Measurements on Bi2Mg2Yb (P-3m1) find a bulk modulus of 38 GPa (resonant ultrasound spectroscopy). Calculations on Bi$_{2}$Mg$_{2}$Yb (P-3m1) with r2SCAN+rVV10 yield a bulk modulus of 42 GPa.
When Mn3O4 (I41/amd) is measured, the thermal conductivity is 7.23 W/(m K) (ceramic, 310.9 K, bulk density 4.21 g/cm3, not fully dense). With r2SCAN+U, we obtain for trimanganese tetraoxide (Pbcm) (T/K = 300) a lattice thermal conductivity (a) of 4.5 W/(m K), a lattice thermal conductivity (b) of 3.6 W/(m K) and a lattice thermal conductivity (c) of 4.7 W/(m K).
Calculations on PdCa$_{4}$O$_{6}$ (R-3c) with DFT-r2SCAN yield a bulk modulus of 120 GPa.
Calculations on RhMoTi$_{2}$ (P4/mmm) with DFT-r2SCAN yield an electrons per atom (filled shells, Ti 3d) of 2.8, a band centre from the Fermi level (filled shells, Ti 3d) of -1.93 eV, an electrons per atom (filled shells, Mo 4d) of 5.5, a band centre from the Fermi level (filled shells, Mo 4d) of -1.85 eV, an electrons per atom (filled shells, Rh 4d) of 8.3 and a band centre from the Fermi level (filled shells, Rh 4d) of -3.17 eV.
Calculations on Ge$_{3}$Si$_{6}$C (Cm) with DFT-r2SCAN yield a lowest optical phonon at the zone centre (negative if imaginary) of 104.3 cm⁻¹.
With DFT-r2SCAN, we obtain for PdMg$_{2}$Sc (Cmcm) a calculated band gap of 0.0 eV.
With r2SCAN with spin–orbit coupling, we obtain for Bi$_{2}$OS$_{2}$ (P4/nmm) (remark: The undoped crystal's own electrons and holes change the coefficient by 10 μV/K or more up to 10¹⁸ per cm³ at 600 K and up to 10¹⁹ at 900 K, and the second set's often at heavier doping and lower temperature too. Those values, of which some even have their sign reversed, hang on the gap, and on giving electrons and holes the same relaxation time. r2SCAN usually makes a gap too narrow. HSE06 gives these bands a gap of 0.64 eV) a undoped Seebeck coefficient (a, 300 K) of -112 μV/K, a undoped Seebeck coefficient (a, 600 K) of -64 μV/K and a undoped Seebeck coefficient (a, 900 K) of -55 μV/K.
Calculations on GeVO$_{4}$ (I4$_{1}$md) with r2SCAN+U yield an elastic constant (C11) of 519 GPa, an elastic constant (C12) of 32.3 GPa, an elastic constant (C13) of 187 GPa, an elastic constant (C33) of 503 GPa, an elastic constant (C44) of 156 GPa and an elastic constant (C66) of 73.1 GPa.